Computed values

Formula; Symmetry; System; Theory; Remark; Result; observed
Pt2ScGe; No. 63; -; DFT (r2SCAN); -; bulk modulus 171 GPa; -
GaCuSr; No. 194; -; DFT (r2SCAN); -; "resistivity from phonons at 300 K (in the basal plane) 19.17 μΩ cm; resistivity from phonons at 300 K (along c) 33.99 μΩ cm; electron-phonon coupling constant λ 0.563; electrons' mean free path at 300 K 5.024 nm"; -
IrZrAs(10-10); No. 189; 5.7 Å slab; DFT (PBEsol); -; calculated band gap 0.0 eV; -
OsBaRb2O4; No. 82; -; DFT (r2SCAN); -; net magnetic moment 0.2 μB/atom; -
Au4Mg; No. 87; -; DFT (r2SCAN); -; "interband ε2 (0.5 eV) 37; interband ε2 (0.75 eV) 30; interband ε2 (1 eV) 41; interband ε2 (1.25 eV) 18; interband ε2 (1.5 eV) 12; interband ε2 (2 eV) 6.9"; -
C12H14N2O3S; No. 2; -; r2SCAN+rVV10; -; "energy above hull 180 meV/atom; cohesive energy 4.83 eV/atom; density 1.51 g/cm³"; -
Ti3STe5; No. 156; -; r2SCAN+D3(BJ); -; calculated band gap 0.0 eV; -
Sn2GaInSr2Ba; No. 44; -; MS0; -; density of states within about 0.4 eV of the Fermi level 0.340 states/eV per atom; -
cubic Ir (110)/cubic TiW (110) [bcc (110)] stack, coincidence cell 2; -; -; r2SCAN+rVV10; -; "work of separation 6.93 J/m²; shortest distance across 2.57 Å; contact potential 0.646 eV"; -
IrNi3Fe2; No. 11; -; DFT (r2SCAN); -; net magnetic moment 1.5 μB/atom; -
Ag5Tl2F12; No. 2; -; r2SCAN shifted to the HSE06 gap; -; "refractive index at 589 nm (at 32° from a) 2.03; refractive index at 589 nm (at 39° from c) 2.09; refractive index at 589 nm (at 26° from b) 3.08"; -
B3N3Cl6; No. 146; -; r2SCAN+rVV10 shifted to the HSE06 gap; -; "refractive index at long wavelengths 1.74; electronic permittivity 3.03; refractive index at 589 nm 1.77; birefringence at long wavelengths 0.254; birefringence at 589 nm 0.271; Abbe number 44"; -
InSc4YN6; No. 156; -; DFT (PBEsol); -; mean electron effective mass 0.33 m_e; -
VRb3Cl7; No. 127; -; r2SCAN+U+rVV10; -; formation energy -1.8 eV/atom; -
C24H32FeN2O10; P-1; -; r2SCAN+rVV10; -; "energy above hull 132 meV/atom; cohesive energy 4.80 eV/atom; density 1.54 g/cm³"; -
AuAgMgCa; No. 216; -; DFT (r2SCAN); -; "mean Bader charge (Ca) 1.37 e; mean Bader charge (Mg) 1.48 e; mean Bader charge (Ag) -1.08 e; mean Bader charge (Au) -1.77 e"; -
MgFe2P2O8; No. 15; -; r2SCAN+U; -; "distance to the next valence band of its spin 0.00 eV; distance to the valence top of the other spin 0.20 eV"; -
NbTi2C; No. 12; -; DFT (r2SCAN); -; "superconducting gap 0.58 meV; gap spread 88 %; London penetration depth 60 nm; coherence length 77 nm; Sommerfeld coefficient with phonon enhancement 12 mJ/(K² mol of formula units); states of both spins at Fermi level 0.79 per eV per atom"; -
Zn2Cd2TeSe3(101); No. 5; ZnSe-terminated, with Cd2TeSe beneath; r2SCAN+rVV10; -; "outer atoms move out from slab middle (Zn) -0.53 Å; outer atoms move out from slab middle (Se) 0.13 Å"; -
Mg3PtO2(BO3)2; C2/m; (100) surface, ending in O over Mg, O and B; DFT (r2SCAN); -; outer atoms move out from slab middle (O) -0.06 Å; -
PtAcI; No. 164; -; r2SCAN+rVV10; -; band centre from the valence band top (filled shells, I 5p) -3.14 eV; -
GaPdNi; No. 62; -; DFT (r2SCAN); -; "reflectance (450 nm) 48 %; reflectance (550 nm) 54 %; reflectance (633 nm) 59 %; reflectance (650 nm) 60 %"; -
zinc-blende CdSe; No. 216; -; DFT (LDA); -; volume 28 Å³/atom; CdSe (P63mc): volume 28.05 Å³/atom (diffraction)
Ruddlesden-Popper Ba2ZrS4 (001)/rhombohedral Bi2Se3 (0001) stack; -; -; r2SCAN+rVV10; -; "work of separation 0.36 J/m²; shortest distance across 3.40 Å; interface dipole -0.48 eV"; -
Co3Mg2; No. 12; -; DFT (r2SCAN); -; "plasma frequency 4.84 eV; rms Fermi velocity 4.38 ×10⁵ m/s; resistivity times mean free path 12.3 ×10⁻¹⁶ Ω m²; lowest plasma frequency 4.40 eV; highest plasma frequency 5.38 eV; resistivity times mean free path along best axis 8.30 ×10⁻¹⁶ Ω m²"; -
NiLi2O3; No. 12; absolute temperature 600 K; r2SCAN+U; -; "cubic forces at classical thermal displacements percent of harmonic 21; four phonon percent of heat carrying phonons scattering 21; tunnelling percent of conductivity 15"; -
Fe6TaGe6; No. 191; double counting: fixed, bands: r2scan, kelvin: 600; r2SCAN+DMFT at 600 K with a fixed double counting, paramagnetic, with an assumed rate for phonons; -; resistivity at 600 K by DMFT 124 μΩ cm; -
NbLuO4; No. 13; Mg(Lu) center; r2SCAN with HSE06 band edges; further charges may be stable; "unpaired electrons (charge +3) 0.00; unpaired electrons (charge 0) 1; unpaired electrons (charge -1) 0.00"; -
2H-MoSe2; No. 194; -; r2SCANh; -; volume 22 Å³/atom; -
In2Te2S; No. 12; -; r2SCAN+SOC; -; "undoped conductivity over relaxation time (best conducting, 900 K) 0.0026 ×10¹⁸ per Ω m s; undoped conductivity over relaxation time (second, 900 K) 0.00062 ×10¹⁸ per Ω m s"; -
InPt3; No. 194; -; DFT (r2SCAN); -; calculated band gap 0.0 eV; InPt3 (Cu3Au type, Pm-3m): band gap 0 eV (a metal, no gap)
Er3NdS6; No. 11; -; DFT (r2SCAN); -; "hole mass (at 3° from [10−1]) 0.34 m_e; hole mass (along b) 1.4 m_e; hole mass (at 4° from [101]) 2.0 m_e"; -